First-principles data

r²SCAN predicts that ordered Al0.5Ga0.5N (space group P4/mmm) (uniaxially strained by +1% along [110], zero transverse strain) has a static dielectric constant of 31.5.
GGA-PBEsol predicts that Ga2MgGeN4 (space group Pmm2) (remark: doubtful) has a static dielectric constant of 10.5.
GGA-PBE gives La2O2Te (space group I4/mmm) (remark: doubtful) a static dielectric constant of 23.3.
r²SCAN predicts that rhombohedral silver bismuth diselenide (space group R-3m) has a static dielectric constant of 83.5.
r²SCAN predicts that ferroelectric monobasic potassium phosphate has a static dielectric constant of 5.9. As measured, KH2PO4 (Fdd2) has a static permittivity of 4.9 (low-temperature value from linear fit of data 15 mK to 7 K, extrapolated to 0 K).
PBE+D3 gives indium monophosphide (remark: doubtful) a static dielectric constant of 15.3. Experiment gives InP (F-43m) a static permittivity of 12.61 (zincblende, infrared reflectance oscillator fit).
GGA-PBE predicts that CaBa2TeO6 (space group I4/m) has a static dielectric constant of 19.7.
GGA-PBEsol gives K2PdCl4 (space group P4/mmm) a static dielectric constant of 5.2.
GGA-PBEsol gives tetragonal lead(II) titanate (space group P4mm) a static dielectric constant of 78.0. As measured, it has a static permittivity of 200 (tetragonal perovskite, 298 K).
r2SCAN+rVV10 gives BeBrCl (space group Cmmm) a static dielectric constant of 4.0.
GGA-PBE gives chalcopyrite CuAlS2 (space group I-42d) a static dielectric constant of 8.7. As measured, it has a static permittivity of 7.78 (average over crystal directions).
PBE+D3(BJ) predicts that Mo3WS5Se3 (space group Pm) (uniaxial strain ∥ [010]: +1%) has a static dielectric constant of 13.3.
r2SCAN+rVV10 predicts that Bi2TeSeS (space group R3m) has a static dielectric constant of 63.4.
PBEsol+D3(BJ)-ATM gives otavite (CdCO3) (space group R-3c) (-3.6% biaxial strain in the (10-10) plane) a static dielectric constant of 12.0.
GGA-PBEsol gives AlGaIn2O6 (space group P-6m2) a static dielectric constant of 11.4.
GGA-PBEsol predicts that ordered K0.4Na0.6Br (space group I4/mmm) has a static dielectric constant of 8.4.
LDA predicts that Al2PAs (space group R3m) has a static dielectric constant of 10.9.
r2SCAN+D4 predicts that LuSeF (space group Pmmn) has a static dielectric constant of 10.4.
r2SCAN+rVV10 gives BiLiSe2 (space group Fdd2) a static dielectric constant of 246.3.
GGA-PBEsol gives cubic strontium difluoride (space group Fm-3m) ((110)-plane biaxial strain: -2%) a static dielectric constant of 6.7. Measurements on unstrained SrF2 (fluorite, Fm-3m) find a static permittivity of 6.5 (298 K).
GGA-PBE predicts that Rh2O3(II)-type diindium trioxide (remark: doubtful) has a static dielectric constant of 15.5.
GGA-PBE gives ordered Ge0.5Si0.5O2 (space group Cmmm) (uniaxial strain ∥ [100]: +1%) a static dielectric constant of 13.9.
r²SCAN gives Ti2HoKO6 (space group Pmn21) a static dielectric constant of 162.9.
GGA-PBE gives Li8SiGeO8 (space group Amm2) a static dielectric constant of 7.4.